First-principles data

Compound, Space group, System, experimental value, Theory, Remark, Result
Li2In3 intermetallic, P4/mmm, -, -, DFT (r2SCAN), -, calculated density 5.67 g cm⁻³; formation energy ΔEcp relative to the most competing phases 46 meV/atom; cohesive energy per atom 2.35 eV per atom; Fermi-level density of states 0.31 per eV per atom
NiGaO(PO4), C2/c, -, -, DFT (r2SCAN), -, K0 174 GPa
Zr3B2C2, R-3m, -, -, DFT (r2SCAN), -, E_form -1.0 eV per atom
Li4(I2)(TeO3)2, P21/c, -, -, hybrid DFT (HSE06), -, calculated direct band gap 1.60 eV
MgO, Fm-3m, +4.5% shear strain between [001] and [110], unstrained MgO (Fm-3m): band gap = 7.8 eV, GW (G₀W₀@PBE), -, "calculated direct gap Eg,dir 6.954 eV"
iron gallium oxide FeGa2O4, I4_1/amd, start: r²SCAN, -, G₀W₀@r2SCAN, -, CBM exchange splitting ΔEex (G₀W₀/r²SCAN) 0.00 eV; spin splitting ΔE_VBM (G₀W₀/r²SCAN) 0.00 eV
potassium manganese sulfide K2Mn3S4, P2/c, -, -, DFT (PBE), -, magnetic moment per atom 0.0 μ_B/atom
ordered Mg0.5Hg0.5S, P-4m2, with the lattice vectors of CdHgS2, -, PET-MAD-S 1.6 (machine-learned potential), -, lowest zone-center optical phonon frequency (negative if imaginary) 55.59 cm⁻¹
ZrN2, I4/mcm, -, -, derived from VASP (r2SCAN) and from harmonic phonons (PBEsol), -, "volumetric heat capacity at 298 K (PBEsol, harmonic approximation) 2.81 MJ/(m³·K)"
sodium mercury oxide Na2HgO2, I4/mmm, -, volume = 15.49 Å³/atom (diffraction), DFT (r2SCAN), -, volume 15 Å³/atom
"solid solution of 5 mol% MoS2 in WS2, Nb-doped at a level of 10^20.6 cm⁻³, after growth at 900 °C with anion share 0.7", -, -, -, VASP (PBEsol with hybrid band edges), "in holes, at the solubility limit", log10 of the doping limit in cm⁻³ 19.76
KNaMgGeO4, I-4, -, -, DFT (PBEsol), -, E_form -2.0 eV per atom
RbO3Cl, R3m, -, -, DFT (PBEsol), -, lowest zone-center optical phonon frequency (negative if imaginary) 74.28 cm⁻¹
PdNiP, P31m, -, -, DFT (PBEsol), -, average DOS within approximately ±0.4 eV of the Fermi level 0.543 states/eV per atom
lutetium cobalt boride LuCo2B6, Immm, -, -, DFT (r2SCAN), -, volume 9 Å³/atom
Ba2CaI3Br3, P-62m, -, -, r2SCAN+rVV10, without LO-TO splitting, ω_max(Γ) 134 cm⁻¹
"MoS2, doped with 10^20.7 cm⁻³ Ta, grown at 600 °C with anion share 1 and 10^−4 bar of hydrogen, annealed at 600 °C", -, -, -, VASP (PBEsol with hybrid band edges), "hydrogen from H2 or its compound with the anion, whichever gives it the lower chemical potential", log10 of the free hole concentration p in cm⁻³ 20.70; acceptor ionization energy EA 0.190 eV; thermodynamic supersaturation 0.577 eV
lithium titanium palladium antimonide LiTiPd2Sb2, I-42d, -, -, DFT (PBE), -, calculated density 7.06 g cm⁻³; cohesive energy per atom 3.91 eV per atom; Fermi-level density of states 0.67 per eV per atom
NbGa3 intermetallic, I4/mmm, -, -, DFT (PBEsol), without LO-TO splitting, ω_max(Γ) 251 cm⁻¹
NbWS2TeSe, -, sheet, -, DFT (r2SCAN), doubtful, average DOS within approximately ±0.4 eV of the Fermi level 0.464 states/eV per atom
RbNa3(SO4)2, P-3m1, -, -, r2SCAN+rVV10, -, volume 13 Å³/atom
potassium platinum telluride K2PtTe2, Immm, -, -, r2SCAN+rVV10, without LO-TO splitting, ω_max(Γ) 181 cm⁻¹
Na2Li3Hg2Bi5 intermetallic, I4mm, -, -, r2SCAN+rVV10, -, E_form -0.3 eV per atom
samarium silver antimonide SmAgSb2, P4/nmm, -, -, the free ion's multiplets, -, effective paramagnetic moment μ_eff of the isolated f-electron ion at 300 K 1.6 μB
barium platinum oxide BaPt2O4, Pnma, -, -, DFT (r2SCAN), -, volume 16 Å³/atom
AlB2-type TiB2, P6/mmm, -, volume = 8.59 Å³/atom (diffraction), DFT (LDA), -, volume 8 Å³/atom
cesium gold telluride CsAu3Te2, R3m, -, -, hybrid DFT (HSE06), -, calculated energy band gap 2.1 eV
NaCl-type YS, -, -, bulk modulus = 93 GPa, DFT (PBEsol), -, K0 104 GPa
LaYMgO4, P4/nmm, -, -, DFT (r2SCAN), -, calculated density 5.71 g cm⁻³; formation energy ΔEcp relative to the most competing phases 102 meV/atom; cohesive energy per atom 6.46 eV per atom
zinc beryllium sulfide ZnBe4S5, I-4, "temperature: 300, bands: hse06, carriers: holes, doping: 19", -, derived from our DFT code (HSE06) and from r2SCAN's bands fitted to HSE06's (with spin-orbit coupling), -, calculated SOC-corrected band gap 4.15 eV
LaTaO4, Pmma, -, LaTaO4 (Cmc21): volume = 13.72 Å³/atom (diffraction), hybrid DFT (HSE06), -, volume 13 Å³/atom
D022 TaAl3, I4/mmm, at 9 GPa, "TaAl3 (I4/mmm) at ambient pressure: volume = 15.75 Å³/atom (293 K, diffraction)", DFT (PBE), -, volume 15 Å³/atom